NiCr<sub>2</sub>GeO<sub>6</sub> (No. 146) | r²SCAN+U | bulk modulus 227 GPa
La6MoO12 (R-3), neutral O vacancy | r²SCAN | change of the net moment by a vacancy 2 μB
spinel mercury chromium sulfide | MS2 | net moment 0.86 μB/atom; vs experiment: saturation moment per atom = 0.764 μB (spinel)
MgHgTe<sub>2</sub> (No. 160) | HSE06 | calculated band gap 0.99 eV
Nb<sub>2</sub>Pt<sub>3</sub> (No. 71) | r²SCAN | density 15.95 g/cm³ | energy above competing phases 21 meV/atom | cohesive energy 6.71 eV/atom | states at Fermi level 0.56 per eV per atom
Ti<sub>3</sub>Au<sub>2</sub> (No. 139) | r²SCAN | log moment slope with log volume 1.01 | hydrostatic bulk modulus 139 GPa
Cd<sub>2</sub>ZnTe<sub>3</sub> (No. 9) | r²SCAN+rVV10 with HSE06 band edges | p type limit above valence band -0.36 eV | n type limit below conduction band -0.04 eV
Cs<sub>2</sub>AgAs (No. 63), (001) plane strained biaxially by +4.5%, remaining dimensions unchanged | HSE06 | calculated band gap 1.45 eV
RbGe3As3 (Pnma), Ge vacancy, site 4c at 0.41 0.25 0.74 | r²SCAN+rVV10 with HSE06 band edges (remark: further charges may be stable) | transition level above valence band (+1/0) 0.16 eV | transition level below conduction band (+1/0) 1.06 eV | transition level above valence band (0/-1) 0.63 eV | transition level below conduction band (0/-1) 0.59 eV | transition level above valence band (-1/-2) 0.77 eV | transition level below conduction band (-1/-2) 0.46 eV
Ag2HgGeS4 (Pc), Fe on Ge's site, in the growth that favours it most | r²SCAN with HSE06 band edges (remark: further charges may be stable) | formation energy with Fermi level in mid gap 0.76 eV
trigonal BaMg<sub>2</sub>Bi<sub>2</sub> (0001)/cubic SrCl<sub>2</sub> (111) | r²SCAN+rVV10 | work of separation 0.67 J/m² | shortest distance across 2.45 Å | interface dipole 0.36 eV
SrNiAl<sub>4</sub> (No. 63) | r²SCAN | states at the Fermi level 0.31 per eV per atom
SrRhO<sub>4</sub> (No. 15) | MACE-MPA-0 (machine-learned potential) | energy of formation -1.45 eV/atom
YZnSn<sub>2</sub> (No. 129) | r²SCAN | vibrational free energy (50 K) 20 meV/atom | vibrational free energy (100 K) 13 meV/atom | vibrational free energy (200 K) -15 meV/atom | vibrational free energy (298 K) -54 meV/atom | vibrational free energy (600 K) -220 meV/atom | vibrational free energy (1000 K) -499 meV/atom
AgAlS2 (R-3m), holes | r²SCAN + SOC | Seebeck coefficient at 300 K (doping 1e+18 per cm³) 631 μV/K | Seebeck coefficient at 300 K (doping 1e+19 per cm³) 433 μV/K | Seebeck coefficient at 300 K (doping 1e+20 per cm³) 240 μV/K | Seebeck coefficient at 300 K (doping 1e+21 per cm³) 77 μV/K
Ti<sub>3</sub>Mn<sub>2</sub>Al (No. 123) | r²SCAN | electrons per atom (filled shells, Ti 3d) 2.9 | band centre from the Fermi level (filled shells, Ti 3d) -1.77 eV | electrons per atom (filled shells, Mn 3d) 6.0 | band centre from the Fermi level (filled shells, Mn 3d) -1.38 eV | electrons per atom (filled shells, Al 3p) 2.5 | band centre from the Fermi level (filled shells, Al 3p) -2.82 eV
BaSr(O<sub>2</sub>)<sub>2</sub> (No. 12) | r²SCAN | nearest neighbours (O–O) 1.48 Å | nearest neighbours (Sr–O) 2.54 Å | nearest neighbours (Ba–O) 2.65 Å
CaGa<sub>2</sub>As<sub>2</sub> (No. 166), Sn<sub>As</sub> | r²SCAN with HSE06 band edges | transition level above valence band (0/-1) 0.01 eV | transition level below conduction band (0/-1) 0.39 eV
Tl<sub>2</sub>Li<sub>2</sub>SeTe (No. 99) | r²SCAN | mean electron mass 0.24 m_e
IrO2 on ZnO(0001) | r²SCAN with HSE06 band edges (remark: this method failed its lab check) | electron barrier 1.64 eV | hole barrier 0.86 eV
Sr<sub>2</sub>PdPuO<sub>6</sub> (No. 148) | r²SCAN | hole mass (in the ab plane) 0.54 m_e | hole mass (along c) 1.5 m_e
Ruddlesden-Popper Ba<sub>2</sub>ZrO<sub>4</sub> (No. 139), V<sub>O</sub>, 4e site at (0, 0, 0.16), most favorable growth conditions for the defect | r²SCAN with HSE06 band edges (remark: further charges may be stable) | formation energy with Fermi level in mid gap -1.57 eV
TiV<sub>3</sub>O<sub>8</sub> (No. 9) | r²SCAN+U and HSE06 (remark: signs depend on the cell's orientation) | piezoelectric stress coefficient (e31) -0.21 C/m² | piezoelectric stress coefficient (e32) -0.10 C/m² | piezoelectric stress coefficient (e33) -0.31 C/m² | piezoelectric stress coefficient (e35) -0.01 C/m²
Zr<sub>12</sub>Sn<sub>3</sub>MoO<sub>32</sub> (No. 217) | r²SCAN | bulk modulus 224 GPa
Sr<sub>16</sub>Ag<sub>2</sub>Zr<sub>3</sub>Ti<sub>11</sub>O<sub>46</sub>(O<sub>2</sub>) (No. 1) | r²SCANh | energy of formation -3.19 eV/atom
CaAl<sub>2</sub>As<sub>2</sub>O<sub>7</sub> (No. 155) | r²SCAN | electronic permittivity 3.03 | ionic permittivity 3.98 | refractive index 1.74 | birefringence 0.104 | reflectance below the gap 0.073 | electronic polarisability 16.7 Å³ per formula unit
Ba4SbI3 (P2/c) | r²SCAN+rVV10 | energy of formation -1.64 eV/atom
RbPdH<sub>2</sub>F<sub>8</sub> (No. 2) | r²SCAN | energy above hull 31 meV/atom | cohesive energy 3.09 eV/atom | density 3.30 g/cm³
GeReS<sub>3</sub> (No. 1) | vdW-DF-cx | net moment 0.00 μB/atom
Heusler FeCo<sub>2</sub>Ge (No. 225), +1.2% strain applied along the [110] axis | LDA | net moment 1.21 μB/atom; vs experiment: unstrained FeCo2Ge (Fm-3m): saturation moment per atom = 1.42 μB (polycrystal, saturation magnetisation at 5 K)
klebelsbergite (Sb<sub>4</sub>O<sub>4</sub>(SO<sub>4</sub>)(OH)<sub>2</sub>), V<sub>O</sub>, on the 4a site, fractional coordinates 0.12, 0.49, 0.59 | r²SCAN with HSE06 band edges (remark: further charges may be stable) | zero phonon line (hole capture at charge +1) 2.33 eV | relaxation energy (hole capture at charge +1) 1.82 eV | mean phonon energy (hole capture at charge +1) 36 meV | classical barrier to nonradiative capture (hole capture at charge +1) 0.04 eV
SrMg<sub>5</sub>Se<sub>6</sub> (No. 12) | r²SCAN | hole mass (harmonic mean over directions) 0.421 m_e